Calculated properties

compound	space group	case	functional	net magnetic moment [μB per atom]	experiment
TiIr3Al2 intermetallic	C2/m	-	r2SCAN meta-GGA	0.0	-
titanium vanadium silicide Ti8VSi2	C2/m	-	r2SCAN meta-GGA	0.0	-
MnNi2Pd intermetallic	P4/mmm	-	r2SCAN meta-GGA	1.4	-
Ti2MoC2	C2/m	-	r2SCAN meta-GGA	0.0	-
beryllium bromide BeBr2	Ibam	-	HSE06+D3	0.0	-
bismuth zinc rhodium oxide BiZn2RhO5	Pmmm	-	r2SCAN+rVV10	0.0	-
Cl4In3O4V	Fmm2	-	r2SCAN0	0.2	-
Co2AgAl	P4/mmm	on the lattice of Co2CuAl	GGA-PBEsol	0.5	-
hafnium vanadium nickel germanide HfVNi2Ge2	Pmm2	periodic 1/1 multilayer	OFR2	0.3	-
GdNi2B2C	I4/mmm	-	r2SCAN meta-GGA	1.2	saturation moment per atom 1.2 μB (single crystal, in a saturating field, 1.5 K, extraction magnetometry)
Fe7GaAl4 intermetallic	P-3m1	-	r2SCAN meta-GGA	1.4	-
WTeCl9	P-1	-	r2SCAN+U+rVV10	0.1	-